Simulation summary

Crystal  Space group  System  experiment  Functional  Result
Al3PAs2  I-4m2  at 3 GPa  -  PET-OMat-S (machine-learned potential)  average lattice thermal conductivity at 300 K 46.03 W m-1 K-1; lattice thermal conductivity perpendicular to the c axis at 300 K 49.61 W m-1 K-1; c-axis lattice thermal conductivity at 300 K 38.86 W m-1 K-1; κl,avg (300 K, no isotope scattering) 46.03 W m-1 K-1
ordered In0.5Al0.5P0.5Sb0.5  R3m  -  -  PET-MAD-S 1.6 (machine-learned potential)  average lattice thermal conductivity at 300 K 13.43 W m-1 K-1; lattice thermal conductivity perpendicular to the c axis at 300 K 14.59 W m-1 K-1; c-axis lattice thermal conductivity at 300 K 11.10 W m-1 K-1; κl,avg (300 K, no isotope scattering) 13.48 W m-1 K-1
MgZn2Se3  I-4m2  (001) plane strained biaxially by -2%  unstrained MgZn2Se3 (alloy, P63mc): thermal conductivity 2.287 W/(m K) (295 K, photopyroelectric calorimetry)  r²SCAN  average lattice thermal conductivity at 300 K 13.75 W m-1 K-1; lattice thermal conductivity perpendicular to the c axis at 300 K 15.24 W m-1 K-1; κl,avg (300 K, no isotope scattering) 14.46 W m-1 K-1
ZrO2  P42/nmc  (100) plane strained biaxially by -2%  unstrained ZrO2 (tetragonal (Y-TZP), P42/nmc): thermal conductivity 3 W/(m K) (ceramic, yttria-stabilised); unstrained ZrO2 (tetragonal, P42/nmc): thermal conductivity 2.5 W/(m K) (ceramic, 293 K, Y2O3-stabilised (Y-TZP))  PET-MAD-S 1.6 (machine-learned potential)  average lattice thermal conductivity at 300 K 6.258 W m-1 K-1; lattice thermal conductivity perpendicular to the c axis at 300 K 6.972 W m-1 K-1; c-axis lattice thermal conductivity at 300 K 4.828 W m-1 K-1; κl,avg (300 K, no isotope scattering) 6.284 W m-1 K-1
InP  -  -  thermal conductivity 68 W/(m K) (cubic, 300 K)  PET-MAD-S 1.6 (machine-learned potential)  average lattice thermal conductivity at 300 K 74.83 W m-1 K-1; κl,avg (300 K, no isotope scattering) 75.60 W m-1 K-1
ordered In0.25Al0.75As  Pmm2  -  -  PET-OMAD-S+D3(BJ) (machine-learned potential)  average lattice thermal conductivity at 300 K 15.96 W m-1 K-1; κl,avg (300 K, no isotope scattering) 15.97 W m-1 K-1